DFT results

## B2AsN [P-4m2, tetragonal]
PBEsol results
V/N: 9 Å³/atom

## Ca2NiO4 [I4/mmm, tetragonal]
r²SCAN results
V/N: 11 Å³/atom

## Na2Zn3S4 [Ibam, orthorhombic]
r2SCAN+rVV10 results
V/N: 20 Å³/atom

## blue gold (AuIn2), at 2 GPa
PBEsol results
V/N: 23 Å³/atom
experiment: AuIn2 (Fm-3m) at ambient pressure: volume = 22.91 Å³/atom (diffraction)

## CeNb5O14 [P21/m, monoclinic]
r²SCAN results
V/N: 14 Å³/atom

## NaBi(TeO3)2 [R3, rhombohedral]
r²SCAN results
V/N: 18 Å³/atom

## Ta3Os [Pm-3n, cubic]
r²SCAN results
V/N: 17 Å³/atom

## CdAs2 [I4122, tetragonal], at 1 GPa
PET-MAD-S 1.6 (machine-learned potential) results
V/N: 25 Å³/atom

## BP [P-3m1]
r²SCAN results
V/N: 12 Å³/atom
experiment: BP (F-43m): volume = 11.77 Å³/atom (diffraction)

## BaCaTiO4 [C2/m, monoclinic]
PBE results
V/N: 16 Å³/atom

## CrSeCl [I41md, tetragonal]
PBE results
V/N: 22 Å³/atom

## Sb [Pm-3m, cubic], at 1 GPa
PET-OMat-S (machine-learned potential) results
V/N: 29 Å³/atom
experiment: Sb (Pm-3m) at ambient pressure: volume = 31.55 Å³/atom (diffraction)

## Ca5Ge5H2Br14 [P3m1, trigonal]
vdW-DF-cx results
V/N: 29 Å³/atom

## tetragonal YC2 [I4/mmm], at 3 GPa
r²SCAN results
V/N: 14 Å³/atom
experiment: YC2 (I4/mmm) at ambient pressure: volume = 13.95 Å³/atom (diffraction)

## BaCuSi2O6 [P4/mmm, tetragonal]
r2SCAN+rVV10 results
V/N: 14 Å³/atom
experiment: BaCuSi2O6 (I41/acd): volume = 13.86 Å³/atom (diffraction)

## half-Heusler LiZnAs
PBEsol results
V/N: 17 Å³/atom